| compound | symmetry | case | functional | remark | highest phonon wavenumber at q = 0 (without LO–TO splitting) [cm⁻¹] | expt. |
|---|---|---|---|---|---|---|
| Ba3Zn2Pb2Si2 | Cm | - | MACE-MPA-0 (machine-learned potential) | without LO-TO splitting | 275 | - |
| Co5Ga | Cmmm | - | PBEsol | without LO-TO splitting | 273 | - |
| NiPSe3 | C2/m | +1.2% biaxial strain in the (001) plane | rVV10 | not the ground state; without LO-TO splitting | 434 | - |
| Sm2ZnSi | P4/mmm | - | SevenNet-0 (machine-learned potential) | without LO-TO splitting | 180 | - |
| zinc-blende GaAs | F-43m | - | PBEsol, harmonic, on the crystal relaxed again in that | without LO-TO splitting | 263 | highest zone-centre phonon 267.5 cm⁻¹ (zone-centre TO phonon) |
| Sc2InYN4 | P2/m | - | PBEsol | without LO-TO splitting | 610 | - |
| GeSi5 | P-3m1 | +1% strain applied along the [0001] axis | CHGNet 0.3.0 (machine-learned potential) | without LO-TO splitting | 398 | - |
| MgY2ScO | P4/mmm | - | HISS | doubtful: it relaxed to a cell whose proportions differ from the given one's by over 8%; without LO-TO splitting | 486 | - |
| Sr2NCl | R-3m | - | PET-OMat-S (machine-learned potential) | without LO-TO splitting | 365 | - |
| cubic WO3 | - | under +4.5% shear between [001] and [110] | r²SCAN | without LO-TO splitting | 606 | - |
| Ba3Zn2P4 | C2/m | - | r²SCAN | without LO-TO splitting | 413 | - |
| Cd2TiSe2S2 | Fmm2 | - | r²SCAN | without LO-TO splitting | 418 | - |
| C18H4F4N4O4 | P-1 | - | rVV10 | without LO-TO splitting | 3135 | - |
| CaCuPtSi2 | I-4m2 | under biaxial strain of +1.2% in the (001) plane | r²SCAN | without LO-TO splitting | 395 | - |
| Ta4Mn | I4/m | - | PBEsol | without LO-TO splitting | 229 | - |
| TiMn2 | I4/mmm | - | HSE06 | without LO-TO splitting | 376 | - |